Calculated properties

r²SCAN+U gives FeO$_4$U in Pca2$_1$, orthorhombic a calculated band gap of 0.9 eV.

r²SCAN+rVV10 predicts that Cl$_3$Tl in C2/m, monoclinic has a hole density of states mass of 14 m_e, an effective density of valence states at 300 K of 1.3e+21 per cm³ and a distance to the next valence band of 0.00 eV.

r²SCAN gives Gd$_2$Ni$_7$ in R$\bar{3}$m, rhombohedral a volume of 14 Å³ per atom. When it is measured, the volume is 14.26 Å³/atom (diffraction).

r²SCAN+rVV10 shifted to the HSE06 gap gives CaSn3Te4 in I4/mmm a calculated onset above band gap of 0.15 eV, an onset of direct absorption at 10 per μm of 1.05 eV, a direct absorption at 589 nm of 99 per μm and an efficiency of an ideal solar cell 0.5 μm thick by direct absorption of 9.1 %.

r²SCAN with HSE06 band edges gives a missing La atom ($\mathrm{V_{La}}$) in monoclinic La$_2$O$_7$Ti$_2$ (Wyckoff site 2a, x = 0.23, y = 0.59, z = 0.4) (remark: further charges may be stable) a transition level above valence band (+3/+2) of 0.43 eV, a transition level below conduction band (+3/+2) of 4.05 eV, a transition level above valence band (+2/+1) of 0.95 eV, a transition level below conduction band (+2/+1) of 3.54 eV, a transition level above valence band (+1/-1) of 1.01 eV and a transition level below conduction band (+1/-1) of 3.47 eV.

GGA-PBEsol predicts that BiNb$_2$S$_6$ in C2/m, monoclinic has an elastic Debye temperature of 283.6 K.

r²SCAN predicts that SrAl2C2 in P-3m1 (at 300 K) has a median free path (heat carriers) of 72 nm, a median speed (heat carriers) of 4.4 km/s and a median lifetime (heat carriers) of 19 ps.

r²SCAN+rVV10 gives a Ca$_2$Se$_3$Sn(011) slab in Immm, orthorhombic (half a plane of Sn termination above Se) a tensile surface stress averaged over directions of 0.4 N/m.

HSE06 predicts that the (111) surface of TaRuSb in F-43m (ending in Ta over Ru, from the bulk band edges) has a surface ionization energy of 4.4 eV.

r²SCAN+rVV10 gives lutetium pyrosilicate (110) [C2/m] with a hafnium nitride (100) [Fm$\bar{3}$m] overlayer, fit 2 (remark: this method failed a lab check: work of separation) a work of separation of 1.77 J/m².

GGA-PBEsol predicts that Y8P4Te3Se in Imm2 has a volume of 24 Å³ per atom.

GGA-PBEsol predicts that a B$_4$Fe$_2$Mo(001) slab in Immm, orthorhombic (12.5 Å slab) has a net moment of 0.3 μB per atom.

r²SCAN predicts that CuEuO$_6$Se$_2$ in C2/c, monoclinic has a magnetisation of 0.47 T and a spin polarisation at Fermi level of 100 %.

r²SCAN gives Nb4AuC2Sb in P-6m2 a calculated band gap of 0.0 eV.

the RPA on formation and cohesion (on r²SCAN's orbitals) predicts that SrLaIn in Pnma (remark: from fcc In) has a formation energy by the RPA of -0.42 eV per atom.

r²SCAN+rVV10 predicts that C13H8BrClFNO in P-1 has an electrons per atom (filled shells, F 2p) of 5.2 and a band centre from the valence band top (filled shells, F 2p) of -6.05 eV.